Computed values

Mg2Sn2Bi [#11] | r²SCAN+rVV10 | E above hull: 143 meV per atom | crystal binding energy relative to isolated atoms: 2.67 eV/atom | density of states at the Fermi level: 0.39 per eV per atom | bare Sommerfeld coefficient: 4.60 mJ/(mol K²) | volumetric mass density: 6.27 g/cm^3 | DFT+SOC formation energy: -0.044 eV/atom
AgZn2Al3 [Cmc21] | DFT (r2SCAN) | E above hull: 87 meV per atom | crystal binding energy relative to isolated atoms: 2.70 eV/atom | density of states at the Fermi level: 0.21 per eV per atom | bare Sommerfeld coefficient: 2.94 mJ/(mol K²) | volumetric mass density: 5.23 g/cm^3
RbPdH2 [#63] | DFT (r2SCAN) | E above hull: 0.0 meV per atom | crystal binding energy relative to isolated atoms: 2.69 eV/atom | density of states at the Fermi level: 0.14 per eV per atom | bare Sommerfeld coefficient: 1.36 mJ/(mol K²) | volumetric mass density: 3.96 g/cm^3
Zr2NiSn [P21/m] | PBEsol+DMFT | Sommerfeld coefficient γ: 8.908 mJ/(mol K²)
Ba6RhIn [#12] | r²SCAN+rVV10 | E above hull: 85 meV per atom | crystal binding energy relative to isolated atoms: 2.92 eV/atom | density of states at the Fermi level: 0.73 per eV per atom | bare Sommerfeld coefficient: 13.84 mJ/(mol K²) | volumetric mass density: 4.20 g/cm^3
BaRhPdSb2 [P4/nmm], (100) surface, 9.4 Å film | PBEsol+DMFT | Sommerfeld coefficient γ: 9.305 mJ/(mol K²)
Cu2WO5 [#12] | DFT (r2SCAN) | phonon entropy at 50 K: 20.8 J/(mol K) | phonon entropy at 100 K: 59.2 J/(mol K) | phonon entropy at 200 K: 130.4 J/(mol K) | phonon entropy at 298 K: 186.4 J/(mol K) | phonon entropy at 600 K: 305.6 J/(mol K) | phonon entropy at 1000 K: 402.4 J/(mol K)
MnNiIr2 [#119] | DFT (r2SCAN) | E above hull: 59 meV per atom | crystal binding energy relative to isolated atoms: 5.72 eV/atom | density of states at the Fermi level: 1.08 per eV per atom | bare Sommerfeld coefficient: 10.16 mJ/(mol K²) | volumetric mass density: 15.83 g/cm^3 | DFT+SOC formation energy: -0.199 eV/atom
Ru2Co5, slab cut parallel to the (0001) plane, about 14 Å thick ({111} on the underlying cubic axes) | PBEsol+DMFT | Sommerfeld coefficient γ: 72.66 mJ/(mol K²)
Sc3Zr3PdTe2 [P-62m] | DFT (r2SCAN) | E above hull: 61 meV per atom | crystal binding energy relative to isolated atoms: 4.94 eV/atom | density of states at the Fermi level: 0.70 per eV per atom | bare Sommerfeld coefficient: 14.85 mJ/(mol K²) | volumetric mass density: 6.40 g/cm^3 | DFT+SOC formation energy: -0.733 eV/atom
spinel MnCr2S4 | DFT (r2SCAN) | isochoric molar heat capacity at 50 K: 22.4 J/(mol K) | isochoric molar heat capacity at 100 K: 73.5 J/(mol K) | isochoric molar heat capacity at 200 K: 133.7 J/(mol K) | isochoric molar heat capacity at 298 K: 154.0 J/(mol K) | isochoric molar heat capacity at 600 K: 169.4 J/(mol K) | isochoric molar heat capacity at 1000 K: 172.9 J/(mol K)
Hf3RhPd2Al3 [#189] | DFT (r2SCAN) | E above hull: 21 meV per atom | crystal binding energy relative to isolated atoms: 5.64 eV/atom | density of states at the Fermi level: 0.59 per eV per atom | bare Sommerfeld coefficient: 12.51 mJ/(mol K²) | volumetric mass density: 10 g/cm^3 | DFT+SOC formation energy: -0.802 eV/atom
La3Pd4Ge4 [#71] | DFT (r2SCAN) | E above hull: 0.0 meV per atom | crystal binding energy relative to isolated atoms: 4.94 eV/atom | density of states at the Fermi level: 0.64 per eV per atom | bare Sommerfeld coefficient: 16.5 mJ/(mol K²) | volumetric mass density: 7.99 g/cm^3 [lab value: Sommerfeld coefficient = 27 mJ/(mol K²) (below 5 K, by relaxation calorimetry, on a polycrystal)]
Li2MgSi [P-43m], element: Li | r²SCAN, harmonic, at constant volume | r2SCAN harmonic phonon heat capacity at 298 K: 86.4 J/(mol K)
Sc5Mg4Ag [#123] | DFT (r2SCAN) | E above hull: 5 meV per atom | crystal binding energy relative to isolated atoms: 3.07 eV/atom | density of states at the Fermi level: 0.83 per eV per atom | bare Sommerfeld coefficient: 19.5 mJ/(mol K²) | volumetric mass density: 3.17 g/cm^3
K3Na2AlF9 [#164] | DFT (r2SCAN) | E above hull: 44 meV per atom | crystal binding energy relative to isolated atoms: 4.16 eV/atom | density of states at the Fermi level: 0.24 per eV per atom | bare Sommerfeld coefficient: 8.5 mJ/(mol K²) | volumetric mass density: 2.87 g/cm^3
ordered Sc0.5In0.5N [#141] | DFT (r2SCAN) | entropy (298.15 K): 39.92 J/(mol K)
Y2NiZn2 [#12] | DFT (r2SCAN) | E above hull: 36 meV per atom | crystal binding energy relative to isolated atoms: 3.56 eV/atom | density of states at the Fermi level: 0.70 per eV per atom | bare Sommerfeld coefficient: 8.30 mJ/(mol K²) | volumetric mass density: 6.04 g/cm^3
YMgNi2 [#38] | DFT (r2SCAN) | E above hull: 76 meV per atom | crystal binding energy relative to isolated atoms: 4.02 eV/atom | density of states at the Fermi level: 0.57 per eV per atom | bare Sommerfeld coefficient: 5.40 mJ/(mol K²) | volumetric mass density: 5.38 g/cm^3
Sc2O2Se [#164] | PET-OMAD-S (machine-learned potential) | entropy (298.15 K): 105.75 J/(mol K)
W2CoNi [I4/mmm] | PBEsol+DMFT | Sommerfeld coefficient γ: 9.892 mJ/(mol K²)
TmZr3 [#194] | r²SCAN, quasi-harmonic to first order, at constant pressure, with the electrons' part, if any | C_P (r²SCAN, T = 300 K): 99.6 J/(mol K)
Y6As3P2Te [#12] | DFT (r2SCAN) | E above hull: 22 meV per atom | crystal binding energy relative to isolated atoms: 5.35 eV/atom | density of states at the Fermi level: 0.17 per eV per atom | bare Sommerfeld coefficient: 4.8 mJ/(mol K²) | volumetric mass density: 5.29 g/cm^3 | DFT+SOC formation energy: -1.813 eV/atom
Ag2Zn3 [#166] | DFT (r2SCAN) | E above hull: 45 meV per atom | crystal binding energy relative to isolated atoms: 2.04 eV/atom | density of states at the Fermi level: 0.26 per eV per atom | bare Sommerfeld coefficient: 3.10 mJ/(mol K²) | volumetric mass density: 8.84 g/cm^3